{"formula": "titanium cobalt boride TiCoB", "sg": "P6̄2m, no. 189", "xc": "DFT-r2SCAN", "resistivity times mean free path along worst axis [×10⁻¹⁶ Ω m²]": 136}
{"formula": "C₄H₁₈N₂O₉P₂Zn", "sg": "P1̄, no. 2", "xc": "r²SCAN+rVV10 shifted to the HSE06 gap", "refractive index at long wavelengths": 1.55, "electronic permittivity": 2.39, "refractive index at 589 nm": 1.56, "birefringence at long wavelengths": 0.021, "birefringence at 589 nm": 0.022, "Abbe number": 81}
{"formula": "Pd-Zn-In-Ga compound PdZnInGa", "sg": "Cm, no. 8", "xc": "DFT-r2SCAN", "absorption of a small sphere in water (400 to 700 nm) [μm²/μm³]": 13, "absorption of a small sphere in water (700 to 1350 nm) [μm²/μm³]": 3.9}
{"formula": "pectolite (NaCa₂Si₃O₉H)", "xc": "DFT-r2SCAN", "electrons per atom (filled shells, H 1s)": 0.4, "band centre from the valence band top (filled shells, H 1s) [eV]": -6.50, "electrons per atom (filled shells, Si 3p)": 0.9, "band centre from the valence band top (filled shells, Si 3p) [eV]": -4.06, "electrons per atom (filled shells, O 2p)": 5.2, "band centre from the valence band top (filled shells, O 2p) [eV]": -2.28}
{"formula": "molybdenum telluride Mo₃Te₄", "sg": "R3̄, no. 148", "xc": "DFT-r2SCAN", "volume [Å³/atom]": 26, "experiment": "volume = 24.94 Å³/atom (293 K, diffraction)"}
{"formula": "Tl₂Rb₂Te₂S", "sg": "C2/m, no. 12", "xc": "r²SCAN+rVV10", "states at the Fermi level [per eV per atom]": 0.061}
{"formula": "thulium formate", "sg": "R3m, no. 160", "xc": "DFT-r2SCAN", "refractive indices for light polarised (across c)": 1.730, "refractive indices for light polarised (along c)": 1.717}
{"formula": "HfTeSe₄", "sg": "P2/m, no. 10", "case": "two-dimensional structure, 1L", "xc": "r²SCAN+D3(BJ)", "cleavage energy [J/m2]": 0.3}
{"formula": "Ba-Y-Zn compound Ba₄YZn₅", "sg": "P4/mmm, no. 123", "xc": "DFT-r2SCAN", "colour CIELAB (L*)": 78, "colour CIELAB (a*)": 2, "colour CIELAB (b*)": -7, "colour CIELAB (C*)": 7}
{"formula": "K2BrCl", "sg": "R-3m", "xc": "r²SCAN+rVV10", "mean electron mass [m_e]": 0.42}
{"formula": "Heusler GaCo₂V(110) slab", "case": "6.0 Å thick film", "xc": "PBEsol+DMFT", "largest lasting moment of a d shell in the paramagnet [μB]": 0.437, "largest instantaneous moment of a d shell [μB]": 1.971, "mass enhancement of the quasiparticles": 1.520}
{"formula": "Y4Te3Se2S2", "sg": "C2", "xc": "MACE-MPA-0 (machine-learned potential)", "remark": "doubtful: the cell and its end members may not have kept one structure", "energy of mixing from Y4Te3S4 and Y4Te3Se4 in the C2/m structure [meV/atom]": 14.17}